Calculated properties

We ran GW (G0W0@PBE) on zinc-blende Sn0.5Si0.5 and found that its calculated E_gap is 0.82 eV. We ran r2SCAN+U on Cs3NiO2(O2)2 (space group P-1, #2) and found that its calculated smallest direct band-gap energy E_g,dir is 0.65 eV. When BiClF2 (space group Cm, #8) is calculated with a switching path, the ideal polarisation reversal field is 21.4 MV/cm. When PtCu3 (space group P-6m2) is calculated with PBE, the ΔH_f is -0.05 eV per atom. Measurements on PtCu3 (Pm-3m) find a formation enthalpy of -43.19 kJ/mol (powder, direct synthesis calorimetry). When bcc sodium is calculated with MACE-MPA-0 (machine-learned potential), the average volume per atom is 36.6 Å^3/atom. Experimentally, Na (Im-3m) has a volume of 37.98 Å³/atom (78 K, diffraction). We ran r2SCAN+U on OsV2O6 (space group P42/mnm, #136) and found that its ΔH_f is -2.03 eV per atom. When GeC (space group R-3m) is calculated with PBEsol (remark: without LO-TO splitting), the highest-frequency Γ mode without LO–TO splitting is 960 cm⁻¹. We ran r2SCAN+U on MgCoFeO4 (space group Imma, #74) and found that its mass per unit volume is 4.66 g/cm^3 and its signed distance to the hull of all other phases (positive above) is 76 meV/atom. We ran r2SCAN on RbOsO3 (space group P-6m2, #187) and found that its average volume per atom is 16.7 Å^3/atom. When a sheet of TaS2 (two layers, parallel, S over S) is calculated with r2SCAN+rVV10, the DOS within ~0.2 eV of E_F is 0.513 states/eV per atom. When TiMoN (space group I41md, #109) is calculated with PBEsol, the average volume per atom is 11.8 Å^3/atom. When KNa5P2 (space group Immm) is calculated with r2SCAN+rVV10, the net magnetic moment μ is 0.00 μ_B/atom. When NiMnGeO4 (space group Imma, #74) is calculated with r2SCAN+U, the ΔH_f is -1.78 eV per atom. We ran PBEsol on ordered In0.5Al0.5N (space group P3m1, #156) (biaxial ε_∥ = -2.4%, (10-10) plane) and found that its Hill-averaged shear modulus G_H is 72.84 GPa, its aggregate Young's modulus Y (VRH) is 192.9 GPa, its ΔE vs. the undeformed cell is 14.98 meV/atom, its average in-plane stress (tensile positive) is -7.790 GPa and its ν (Hill average) is 0.324. When KTlI2 (space group I41/amd, #141) is calculated with HSE06, the calculated E_gap is 3.57 eV. We ran PBE on 8H-silicon carbide (-1% axial strain in the [1-100] direction) and found that its mean strain normal to the load axis is 0.146 %. When LiAuGa (space group P-62m, #189) is calculated with r2SCAN, the ΔH_f is -0.46 eV per atom. When BaZnOTe (space group R3m, #160) is calculated with HSEsol, the calculated E_gap is 2.85 eV. When hexagonal lithium peroxide is calculated with G0W0@HSE06, the minimum direct energy gap E_g from HSE06-based G₀W₀ is 6.77 eV and the minimum direct gap minus fundamental gap (G0W0 on HSE06) is 0.00 eV. When it is measured, the optical gap is 3.0 eV (powder, 295 K, UV/Vis diffuse reflectance). We ran r2SCAN on Ba2TaSbO6 (space group R3, #146) and found that its calculated E_gap is 2.69 eV. When Y2Sc3Cu5Ge5 (space group R3m, #160) is calculated with r2SCAN, the average volume per atom is 17.5 Å^3/atom. We ran r2SCAN on ScHfN2 (space group Fd-3m, #227) and found that its width of the transparency window above the lowest plasmon is 0.48 eV, its energy width of the hyperbolic regime is 0.00 eV, its metric chroma (C*) is 99, its L* colour parameter is 90, its a* is -8 and its b* is 99. We ran r2SCAN+rVV10 on NaIn(TeO3)2 (space group Pbca, #61) and found that its mass per unit volume is 5.49 g/cm^3, its signed distance to the hull of all other phases (positive above) is 4 meV/atom and its cohesive energy per atom is 4.10 eV per atom. When Nb2AlC MAX phase (space group P63/mmc) (-1.5% biaxial strain in the (10-10) plane) is calculated with PET-OMat-S (machine-learned potential), the average volume per atom is 14.5 Å^3/atom.